Measured properties

When VF5 (Pnma, 48 atoms per cell, diffraction) is measured, the cell volume V is 679.9 Å³.
Researchers measured SnS2 (rhombohedral R-3m, R-3m, hexagonal axes, Z = 9) and found that its cell volume V is 608.1 Å³.
When PH10SN3O2 (P-1, 34 atoms per cell, diffraction) is measured, the cell volume V is 329.7 Å³.
Researchers measured SiC (2H, P63mc, Z = 2) and found that its cell volume V is 41.35 Å³.
When CaHfS3 (Pnma, Z = 4, quoted experimental cell) is measured, the cell volume V is 434.2 Å³.
When EuF2 (Fm-3m, Z = 4, diffraction) is measured, the cell volume V is 194.7 Å³.
When CoCu2B2O6 (P21/c, 44 atoms per cell, diffraction) is measured, the cell volume V is 435.6 Å³.
Researchers measured Ba3MgNb2O9 (P-3m1, Z = 1, diffraction) and found that its cell volume V is 204.6 Å³.